Simulation summary

[BEEF-vdW] Co6AgCu (C2/m), neutral Ag vacancy, 32-atom cell: DOS within ~0.4 eV of EF = 1.179 states/eV per atom, spin polarization near the Fermi level = -74.63 %, net spin magnetisation per cell = 40.68 Bohr magnetons, max. atomic spin moment ms = 1.754 Bohr magnetons
[r2SCAN with HSE06 band edges] Zn3Se2S (Cc), N on S's site, in the growth that favours it most: defect formation energy at mid-gap = 1.49 eV
[r²SCAN] LaIn7 (Fm-3m): shear modulus G = 16.8 GPa, Young's modulus = 44.8 GPa, Poisson's ratio = 0.34, calculated density = 7.21 g cm⁻³, bulk modulus of elasticity = 46.2 GPa, Ranganathan–Ostoja-Starzewski anisotropy index = 0.36
[r2SCAN+U] RbFeOsO6 (P312): in-plane (ab) hole effective mass = 5.1 mₑ
[HSE] Au2AgZn (P4/mmm), at 12 GPa: lowest zone-center optical phonon frequency (negative if imaginary) = 80.63 1/cm
[r2SCAN+rVV10 shifted to the HSE06 gap] C10H12O4 (P2_1/c): lowest photon energy with direct absorption coefficient α_dir ≥ 1 μm⁻¹ = 7.06 eV, calculated absorption onset relative to the band gap = 0.07 eV, lowest photon energy with direct absorption coefficient α_dir ≥ 10 μm⁻¹ = 7.47 eV, α at 589 nm (direct transitions only) = 0.00 per μm, photovoltaic efficiency limit of a 0.5 μm film from direct optical transitions = 0.0 %
[r2SCAN with HSE06 band edges] film of dinickel silicide on silicon(001), with Sc segregation (remark: this method failed its lab check): n-SBH = 0.43 eV, p-SBH = 0.69 eV
[r2SCAN+rVV10] La2GeSb (Cmcm): Sb quadrupolar coupling magnitude = 5.90 MHz, highest zero-field quadrupole resonance frequency of the Sb nuclei = 1.76 MHz
[HSE] hafnium zirconate (HfZrO4) (Pc), nearest-neighbor W_Hf–Vac_Zr pair, ordered arrangement of the alloy atoms (remark: the host may rearrange around W_Hf–v_Zr(+1); a level of W_Hf–v_Zr may be missing): magnetic moment (q = +1) = 1 Bohr magnetons
[r2SCAN+U and HSE06] CaCrTi(PO4)3 (R3c): elastic stiffness C11 = 230 GPa, elastic stiffness C12 = 99.2 GPa, elastic stiffness C13 = 97.6 GPa, elastic stiffness C33 = 219 GPa, elastic stiffness C44 = 69.8 GPa, elastic stiffness C14 = -6.7 GPa
[r2SCAN+rVV10] KSrCdBr5 (C2/c): energy above the ground-state hull = 81 meV/atom, cohesive energy per atom = 3.18 eV atom⁻¹, calculated density = 3.60 g cm⁻³
[r²SCAN] 3R-silver gallate: shear modulus G = 48.4 GPa, Young's modulus = 132 GPa, Poisson's ratio = 0.36, calculated density = 7.27 g cm⁻³, bulk modulus of elasticity = 157 GPa, Ranganathan–Ostoja-Starzewski anisotropy index = 7.7 [measured: bulk modulus = 172 GPa (delafossite, powder, high-pressure X-ray diffraction)]
[r²SCAN] Ca2AuSi2 (C2/m): elastic stiffness C11 = 87.6 GPa, elastic stiffness C12 = 43.4 GPa, elastic stiffness C13 = 14.0 GPa, elastic stiffness C22 = 143 GPa, elastic stiffness C23 = 44.4 GPa, elastic stiffness C33 = 96.4 GPa
[r2SCAN+rVV10] bismuth oxychloride/germanium selenide van der Waals heterostructure: areal binding energy = 14.3 meV Å⁻², interlayer distance = 3.29 angstrom, interfacial dipole step ΔV = -0.0829 eV
[r²SCAN] FeSi4P4 (P1): r²SCAN bandgap excluding SOC = 1.29 eV [measured: band gap = 1.18 eV (powder, diffuse reflectance)]
[HSE] Sc2SeS (R3m): lowest zone-center optical phonon frequency (negative if imaginary) = 168.4 1/cm